Simulation summary

* cubic perovskite potassium tantalate: PET-OMAD-S (machine-learned potential) cell volume per atom 12.7 Å^3/atom [lab value: volume = 12.69 Å³/atom (298 K, diffraction)]
* Y2MgGe2 in Immm: r2SCAN meta-GGA cell volume per atom 22.5 Å^3/atom
* ordered Hf0.5Zr0.5NbN2 in Cmmm: GGA-PBEsol cell volume per atom 11.0 Å^3/atom
* NaGe2N3 in Cmc21: HSE06 hybrid DFT cell volume per atom 12.2 Å^3/atom
* CsCuZn2Se3 in P2221: r2SCAN meta-GGA cell volume per atom 25.6 Å^3/atom
* cubic Laves phase PbAu2, (001) in-plane biaxial strain of +1.6%: PET-OMAD-S (machine-learned potential) cell volume per atom 21.0 Å^3/atom [lab value: unstrained PbAu2 (Fd-3m): volume = 20.75 Å³/atom (diffraction)]
* cubic aluminum arsenide, at 6 gigapascals: r2SCAN meta-GGA cell volume per atom 21.4 Å^3/atom [lab value: AlAs (F-43m) at ambient pressure: volume = 22.67 Å³/atom (diffraction)]
* GaCuCr in P63/mmc: r2SCAN meta-GGA cell volume per atom 13.7 Å^3/atom
* RaBiO2Br in I41/amd: r²SCAN+rVV10 cell volume per atom 23.9 Å^3/atom
* CaBe2Ge2-type Ir2GdSi2: r2SCAN meta-GGA cell volume per atom 16.7 Å^3/atom
* hexagonal close-packed lutetium, at 4 gigapascals: PET-MAD-S 1.6 (machine-learned potential) cell volume per atom 25.9 Å^3/atom [lab value: Lu (P63/mmc) at ambient pressure: volume = 29.50 Å³/atom (diffraction)]
* Ni2PtRuSi2Ge2 in P1, (2,2) superlattice: revPBE cell volume per atom 14.6 Å^3/atom